rhombohedral BaSnO3 [R-3] by DD-r2SCANH -> theoretical min. direct gap 6.064 eV; vs expt.: BaSnO3 (cubic perovskite, Pm-3m): smallest direct gap 3.57 eV (single crystal, 300 K, STEM-EELS)